Computed values

When orthorhombic Sr3Ir2Sb3 (space group Cmcm, orthorhombic) is calculated with r2SCAN+rVV10, the density of states at the Fermi level is 0.54 per eV per atom. When amorphous Zr79Nb21 oxide is calculated with r2SCAN with HSE06's shift (remark: a learned potential made the glass), the theoretical Tauc gap energy ET is 4.522 eV and the RI at 633 nm is 2.221. We ran MACE-MPA-0 (machine-learned potential) on triclinic BeAg2GeTe3S (space group P1, triclinic) and found that its lowest q = 0 optical phonon frequency ν_opt (minus sign if imaginary) is 34.08 cm⁻¹. When triclinic In2AlGaB2N6 (space group P1, triclinic) is calculated with DFT-PBEsol, the lowest q = 0 optical phonon frequency ν_opt (minus sign if imaginary) is 116.8 cm⁻¹, the mean electronic dielectric constant ε∞ is 5.926 and the long-wavelength refractive index n∞ averaged over polarisation directions is 2.434. When Pt4AgZn8 (space group Pmm2) is calculated with DFT-r2SCAN, the optical dielectric constant (real part, 633 nm) is -10 and the ε2 at 633 nm is 15. We ran DFT-HSE06 on LuTeBr (space group Pmmn) and found that its theoretical direct band gap is 2.02 eV, its theoretical Eg (with SOC) is 1.78 eV and its theoretical minimum vertical band gap in the presence of SOC is 1.89 eV. When SiN0.25 glass (density 2.373 g/cm³) is calculated with r2SCAN+rVV10 (remark: a learned potential made the glass; this method failed its lab check; its conductivities tend to be low), the κAF at 100 K is 0.432 W/m·K, the κAF at 150 K is 0.587 W/m·K, the κAF at 200 K is 0.677 W/m·K, the κAF at 250 K is 0.732 W/m·K, the κAF at 400 K is 0.806 W/m·K and the κAF at 500 K is 0.826 W/m·K. We ran GFN1-xTB (tight binding) on rock salt VC ([110], [001] shear strain component = +1.12%) (remark: without LO-TO splitting) and found that its top zone-centre optical mode is 431 cm⁻¹. When trigonal GaAl2BN4 (space group P3m1, trigonal) is calculated with TPSS, the theoretical band gap is 3.37 eV. We ran r2SCAN+rVV10 on cubic AgBi5Se8 (space group F-43m, cubic) (temperature: 300 K) and found that its median mean free path of heat carriers is 8.4 nm, its median velocity of the phonons responsible for heat conduction is 0.99 km/s and its median phonon scattering time for heat-carrying modes is 8.4 ps. In experiments on SrPbO3 (Pnma), the formation enthalpy is -949.4 kJ/mol (powder, 298.15 K, isoperibol solution calorimetry in 6M HCl). When orthorhombic SrPbO3 is calculated with DFT-r2SCAN, the E_f is -1.93 eV/atom. When Ru(0001) in contact with B-terminated aluminium diboride-type TaB2(0001) is calculated with r2SCAN+rVV10, the interfacial distance is 1.87 Å. We ran DFT-PBEsol on orthorhombic Sc6Ir3NiPd2 (space group Cmmm, orthorhombic) and found that its bulk modulus B is 149 GPa. When tin-119 Mössbauer spectra of orthorhombic CaCuSn (space group Imm2, orthorhombic) is calculated with DFT-r2SCAN, the average isomer shift relative to CaSnO3 or SnO2 is 1.83 mm/s. When Sr4AsSe2I (space group P2/m) is calculated with r2SCAN+rVV10 shifted to the HSE06 gap, the theoretical absorption edge offset above Eg is 0.37 eV, the direct absorption onset at α = 10 μm⁻¹ is 2.71 eV, the optical absorption coefficient for vertical transitions at a wavelength of 589 nm is 3.5 per μm and the ideal PCE at 0.5 μm absorber thickness (direct transitions only) is 23.7 %. We ran DFT-r2SCAN on YSc3 (space group Cmcm) and found that its root mean square Fermi velocity is 1.82 10⁵ m/s, its unscreened plasma frequency along a is 2.07 eV, its ħω_p,b is 0.62 eV and its unscreened plasma frequency along c is 1.11 eV. When the (010) surface of BaCoN3 (space group C2/m) (ending in BaCoN3 over BaCoN3) is calculated with DFT-r2SCAN, the sphere-integrated magnetic moment of the topmost cobalt atoms is 0.99 μ_B. When hexagonal Ta2ZnAl3 (space group P6_3/mmc, hexagonal) is calculated with DFT-r2SCAN, the ε″ (interband, 0.5 eV) is 62, the ε″ (interband, 0.75 eV) is 47, the ε″ (interband, 1 eV) is 23, the ε″ (interband, 1.25 eV) is 20, the ε″ (interband, 1.5 eV) is 22 and the ε″ (interband, 2 eV) is 22. When orthorhombic Li4Ce3Sn4 (space group Immm, orthorhombic) is calculated with DFT-r2SCAN, the theoretical band gap is 0.00 eV. We ran r2SCAN+rVV10 shifted to the HSE06 gap on triclinic KAlH4P4O14 (space group P-1, triclinic) and found that its static refractive index n(0) is 1.56, its electronic dielectric constant is 2.42, its real part of the complex refractive index at 589 nm is 1.56, its birefringence Δn at long wavelengths is 0.039, its optical birefringence at 589 nm is 0.040 and its Abbe number is 94. When tetragonal Mg3Ag12In (space group P4/mmm, tetragonal) is calculated with DFT-r2SCAN, the average net Bader charge per Mg atom is 1.57 e, the average net Bader charge per Ag atom is -0.43 e and the average net Bader charge per In atom is 0.42 e. We ran r2SCAN+rVV10 on monoclinic KTlBeI4 (space group P2_1/m, monoclinic) and found that its formation energy relative to the convex hull is 3 meV per atom, its cohesive energy Ec is 2.83 eV/atom, its mass per unit volume is 4.87 g/cm3 and its energy of formation including the spin-orbit interaction is -0.940 eV/atom. We ran DFT-r2SCAN on tetragonal Th4Si3S (space group I4/mmm, tetragonal) and found that its Fermi-level DOS including spin-orbit effects is 0.42 per eV per atom. When monoclinic Ba3Sr2Ag2 (space group C2/m, monoclinic) is calculated with DFT-r2SCAN, the E_f is -0.14 eV/atom.